formula; symmetry; case; method; remark; result; expt.
Cd1 S3 Sb1; P-1; -; r2SCAN+rVV10; -; magnetic moment 0.0 μB/atom; -
DyCl3; C2/m; -; r2SCAN+rVV10; -; "density 3.75 g/cm³; energy above competing phases 37 meV/atom"; density = 3.67 g/cm³ (273 K)
LiMgPdCu; F-43m; -; r2SCAN; -; "density 5.87 g/cm³; cohesive energy 3.11 eV/atom; states at Fermi level 0.317 per eV per atom"; -
rubidium molybdenum fluoride RbMoF4; P4/mbm; -; PBE; -; magnetisation μ0M in PBE 0.00 T; -
O1 P1 Ru1 Y1; P4/nmm; -; PBEsol; -; resistivity at 300 K of a square wire 8 nm wide 53.8 μΩ cm; -
barium lutetium protactinium oxide Ba2LuPaO6; Fm-3m; -; r2SCAN; -; formation energy -3.6 eV/atom; -
full-Heusler Ru2TiSi(110) surface; -; -; r2SCAN; -; work function 4.4 eV; -
Cl2 Cs2 I4 Pt1; I4/mmm; -; r2SCAN+rVV10; -; "density 5.13 g/cm³; cohesive energy 2.94 eV/atom"; -
bismuth tantalum oxide BiTaO4; Cmc2_1; -; HSE06; -; calculated least direct gap 4.35 eV; BiTaO4 (P-1): band gap = 3.06 eV (powder, UV-vis diffuse reflectance)
W2MoS3Se3; -; sheet, +2% biaxial strain in its plane; PBE0@PBE; doubtful; ionization potential 5.9 eV; -
cesium silver fluoride CsAg2F7; C2/c; -; r2SCAN; -; volume 18 Å³/atom; -
F4 S3 Sb2 Si1; C2; -; r2SCAN+rVV10; -; magnetic moment 0.0 μB/atom; -
intermetallic Li3LaBi2; P-3m1; -; r2SCAN; -; volume 25 Å³/atom; volume = 24.06 Å³/atom (200 K, diffraction)
intermetallic LiCa3Mg; R3m; -; r2SCAN+rVV10; -; volume 34 Å³/atom; -
defect chalcopyrite HgGa2S4; I-4; -; r2SCAN+rVV10; -; electron effective mass 0.22 m_e; -
sodium vanadium fluoride NaV2F5; I4mm; -; r2SCAN+U; -; "largest atomic moment 1.73 μB; magnetisation 0.00 T; lead of parallel spins over the best other order -362.7 meV per magnetic atom"; -
lanthanum lithium silicide LaLiSi3; I4mm; -; PBEsol; -; "density 4.215 g/cm³; mean distance to the nearest neighbour 2.604 Å; lattice constant a 4.339 Å; lattice constant c 9.631 Å; mean distance from the Li site to its 5 nearest neighbours 2.479 Å"; -
intermetallic Hf3Pd4; R-3; -; r2SCAN; -; "density 12.95 g/cm³; energy above competing phases 16 meV/atom; cohesive energy 5.80 eV/atom; states at Fermi level 0.54 per eV per atom"; -
benitoite-type BaTiSi3O9; -; -; r2SCAN; -; static dielectric constant 10; -
calcium zinc phosphide CaZn2P2; P-3m1; -; PBEsol; -; "lowest optical phonon at the zone centre (negative if imaginary) 89.09 cm⁻¹; mean lattice thermal conductivity at 300 K 6.964 W/(m K); lattice thermal conductivity across the c axis at 300 K 7.861 W/(m K); lattice thermal conductivity along the c axis at 300 K 5.169 W/(m K); mean lattice thermal conductivity at 300 K with a single isotope of each element 7.203 W/(m K)"; thermal conductivity = 3.3 W/(m K) (295 K, experimental lattice thermal conductivity)
zincblende AlSb; -; +1.5% uniaxial deformation along [001]; PBEsol; -; bulk modulus 52 GPa; unstrained AlSb (F-43m): bulk modulus = 59 GPa (polycrystal, 298 K)
tungsten molybdenum silicide WMoSi; F-43m; cell parameters taken from WRuSi; PBEsol; without LO-TO splitting; highest zone-center phonon 317 cm-1; -
magnesium zinc phosphide MgZn2P2; P4_2/nmc; -; HSEsol; -; "calculated least direct gap 1.81 eV; density 3.78 g/cm³; energy above competing phases 45 meV/atom"; -
Ge1 Si3; P-4m2; +3.6% (110) biaxial strain; GFN1-xTB (tight binding); -; volume 23 Å³/atom; -